Laboratory data

| compound | unit-cell volume, measured |
|---|---|
| As2NiO4 (tetragonal, P42/mbc, 28 atoms per cell) | 382.1 Å³, or 13.64 Å³ per atom |
| FeAl2O4 (spinel, Fd-3m, 56 atoms per cell, X-ray diffraction) | 541.9 Å³, or 9.68 Å³ per atom |
| In2S3 (R-3c, hexagonal axes, 30 atoms per cell, diffraction) | 655 Å³, or 21.83 Å³ per atom |
| ScCuO2 (P63/mmc, Z = 2, 50 K, diffraction) | 102.2 Å³, or 12.77 Å³ per atom |
| NiAs2 (Pnnm, 6 atoms per cell, diffraction) | 97.72 Å³, or 16.29 Å³ per atom |
| CaFe3Si2HO9 (P21/c, Z = 4, 138 K, diffraction) | 666.8 Å³, or 10.42 Å³ per atom |
| PrB6 (Pm-3m, 7 atoms per cell, polycrystal) | 70.53 Å³, or 10.08 Å³ per atom |
| Na2S (antifluorite, Fm-3m, 12 atoms per cell) | 277.9 Å³, or 23.16 Å³ per atom |
| BaNaBO3 (C2/m, Z = 4, 296 K, diffraction) | 324.4 Å³, or 13.52 Å³ per atom |
| Tb2O3 (Ia-3, Z = 16, diffraction) | 1228 Å³, or 15.36 Å³ per atom |
| NbB2 (hexagonal, P6/mmm, Z = 1) | 27.37 Å³, or 9.12 Å³ per atom |
| InHg (R-3m, hexagonal axes, 6 atoms per cell, diffraction) | 144.7 Å³, or 24.12 Å³ per atom |
| H6SN2O4 (P212121, Z = 4, diffraction) | 418.1 Å³, or 8.04 Å³ per atom |
| LaCo3Ga2 (HoNi2.6Ga2.4 type, P6/mmm, Z = 3) | 285.9 Å³, or 15.89 Å³ per atom |
| Ca2CdPd2 (Immm, Z = 2, Guinier powder X-ray diffraction) | 226.5 Å³, or 22.65 Å³ per atom |
| CoSc2 (CuAl2 type, I4/mcm, 12 atoms per cell) | 228.2 Å³, or 19.02 Å³ per atom |
| Sr2CoWO6 (I4/m, 20 atoms per cell, powder XRD) | 248.7 Å³, or 12.43 Å³ per atom |
| C3H3ON2Cl (P-1, 80 atoms per cell, 150 K, diffraction) | 952.2 Å³, or 11.90 Å³ per atom |
| LaMnO3 (Pnma, 20 atoms per cell, diffraction) | 242.4 Å³, or 12.12 Å³ per atom |
| HgH12C2Br4N2O (P21/m, 44 atoms per cell, 100 K, diffraction) | 578.5 Å³, or 13.15 Å³ per atom |
| Cs2KScCl6 (elpasolite (cubic K2NaAlF6 type), Fm-3m, 40 atoms per cell, powder X-ray diffraction) | 1288 Å³, or 32.20 Å³ per atom |
| Sr2FeCuSO3 (P4/nmm, Z = 2, 300 K, synchrotron powder X-ray diffraction) | 238.2 Å³, or 14.89 Å³ per atom |
| AgMo2P3O13 (P21/c, Z = 4, diffraction) | 995.9 Å³, or 13.10 Å³ per atom |
| Ce2O2S (Ce2O2S type, P-3m1, 5 atoms per cell) | 95.11 Å³, or 19.02 Å³ per atom |